According to OFR2, SrTlB2O6 (space group R-3) has a calculated VBM–CBM gap of 0.00 eV.

At the Boltzmann equation in r2SCAN+rVV10 level, RbCaAs (space group P4/nmm) shows an off-diagonal fraction κOD/κL at room temperature (BTE, r2SCAN) of 4.24 %, a lattice thermal conductivity anisotropy ratio κ_max/κ_min at room temperature (BTE, r2SCAN) of 2.13, a lattice thermal conductivity along the least conductive direction at room temperature (BTE, r2SCAN) of 1.04 W/mK, a ⟨Γ/ω⟩ (phonon BTE, r2SCAN, 300 K) of 2.90 % and a mean κ_lat at room temperature obtained by solving the phonon Boltzmann equation with r2SCAN force constants of 1.83 W/mK.

According to r2SCAN+U, BaFe(SO4)2 (space group P-1) has an energy above hull (E_hull) of 17 meV atom⁻¹ and a mass density of 3.90 g/cc.

According to r2SCAN, Bi 4f core electrons in Ba₂Bi₂O₅ (space group P2₁/c) (reference: bismuth, in space group 166) has an electron binding energy with the valence band edge Ev taken as zero of 157.17 eV, a chemical shift of the core level of 0.17 eV, a core-level binding energy shift due to initial-state effects of -1.04 eV and a final-state screening contribution to the chemical shift of 1.21 eV.

According to r2SCAN, Mg₂Mn₂S₃Te (space group Cm) (all spins aligned parallel) has a largest single-site spin moment (m_max) of 4.469 Bohr magnetons.

According to r2SCAN+U, BaLaMnNbO₆ (space group P1) (at 300 kelvin) has a κph ∥ a of 2.9 W/mK, a lattice thermal conductivity along the b axis of 2.5 W/mK and a lattice part of the thermal conductivity along c of 2.5 W/mK.

According to r2SCAN, SrCa₂LaPt (space group P4/mmm) has a reflectance at a wavelength of 450 nm of 48 %, a reflectance at a wavelength of 550 nm of 54 %, a reflectance at a wavelength of 633 nm of 58 % and a reflectance at a wavelength of 650 nm of 60 %.

At the r2SCAN+U level, spinel cobalt chromite (space group Fd3̄m) (at 300 kelvin) shows a median mean free path of heat carriers of 200 nm, a median group velocity of heat-carrying phonons of 4.0 km s⁻¹ and a median phonon scattering time for heat-carrying modes of 42 ps.

Experiment gives Ca4SiN4 (P21/c) a volume of 15.05 Å³/atom (293 K, diffraction). According to r2SCAN, Ca₄SiN₄ (space group P2₁/c) has an atomic volume of 14.8 Å^3/atom.

According to r2SCAN, CaIrGa₄ (space group Cmcm) has a mean Bader basin volume V_Bader of Ca of 13.3 Å³, a mean Bader basin volume V_Bader of Ir of 23.6 Å³ and a mean Bader basin volume V_Bader of Ga of 18.2 Å³.

According to WC, BeZnS₂ (space group P4̄m2) (ε_biax = +3% in the (001) plane) has an energy difference ΔE with respect to the unstrained lattice of 10.55 meV atom⁻¹ and a mean in-plane stress σ∥ (positive = tensile) of 3.368 GPa.

At the r2SCAN level, Sr₃Si₂B₆O₁₆ (space group P1̄) shows a r.m.s. amplitude of vibration of strontium parallel to the a axis at 298 K of 0.084 Å, a b-axis RMS displacement of Sr at 298 K of 0.083 Å, a u_rms of Sr along c at 298 K of 0.082 Å, a r.m.s. amplitude of vibration of silicon parallel to the a axis at 298 K of 0.060 Å, a b-axis RMS displacement of Si at 298 K of 0.071 Å and a u_rms of Si along c at 298 K of 0.060 Å.

At the r2SCAN level, Ti₂MoAu (space group P4/mmm) shows a bare intraband plasma frequency ħω_p of 4.41 eV, a minimum unscreened plasma energy over polarizations of 4.16 eV, an energy of the lowest plasmon mode of 12.76 eV, a total solar absorptance of an opaque surface of 41 %, a VLT (10 nm film) of 14 % and a hyperbolic spectral bandwidth Δ(ħω) of 0.00 eV.

At the HSE06 level, BeAg2PbS4 (space group I-4) (remark: doubtful: it includes the strain energy of another functional's geometry) shows an E_f of -0.40 eV per atom.

According to HSE06, YRuZn₂ (space group I4/mmm) has an electronic DOS in a window of about ±0.2 eV centered on the Fermi energy of 0.282 states/eV per atom and an average Fermi velocity of 7.821 10⁵ m/s.

At the PBEsol+DMFT at 600 K with a fixed double counting level, L10-ordered MnGa shows a magnetic-ion PDOS normalized to the total DOS at the poorer DMFT gap edge (0 when the gap is absent or determined by a wide band) of 0.00 % and a DMFT average long-lived local moment per Mn atom of 2.91 Bohr magnetons.

According to r2SCAN+rVV10, BN (space group Fmm2) (remark: no self-trapped carrier was found) has an EST (hole) of 0.00 eV.

According to a learned potential, a-Te₀.₄₁₄Ge₀.₃₁Se₀.₂₇₆ has a ρ of 4.815 g/cc, a total atomic number density of 29.850 atoms/nm³ and an average number of nearest neighbors per atom of 2.671.

At the HSE06 level, Sr₁₂LaLu₂₃O₄₈ (space group Cm) shows a calculated VBM–CBM gap of 4.66 eV.

At the r2SCAN+U level, BaFeSi₄O₁₀ (space group P4/ncc) (remark: the magnetic order is undecided) shows a net spin moment of 0.25 μB per atom.

At the r2SCAN with spin–orbit coupling level, AgZn₂GaTe₄ (space group I4̄2m) shows an undoped thermopower at 600 K with ∇T along a of -557 μV/K, an undoped thermopower at 900 K with ∇T along a of -347 μV/K, an intrinsic c-axis thermopower at 600 K of -554 μV/K and an intrinsic c-axis thermopower at 900 K of -336 μV/K.

At the HSE06 with spin–orbit coupling level, valence-band holes in MgCd₄Se₅ (space group R3m) shows a largest ratio of power factor to scattering time at room temperature with a thermopower of at least 100 μV/K in magnitude of 3.1 ×10¹⁰ W/(m K² s) and a largest ratio of power factor to scattering time at 600 K with a thermopower of at least 100 μV/K in magnitude of 13 ×10¹⁰ W/(m K² s).

As measured, GaSb (F-43m) has a density of 5.619 g/cm³ (sphalerite) and a cohesive energy of 139 kcal/mol (four-coordinate structure). At the r2SCAN+rVV10 level, zinc-blende GaSb (space group F-43m) shows a mass density of 5.58 g/cc, a decomposition energy (negative if stable) of -204 meV atom⁻¹ and a cohesive energy of the solid of 3.11 eV per atom.

At the r2SCAN level, HfFeRhGa (space group F4̄3m) shows a plasma frequency of 1.06 eV, a √⟨v_F²⟩ of 2.50 ×10⁵ m/s and a ρλ of 137 ×10⁻¹⁶ Ω m².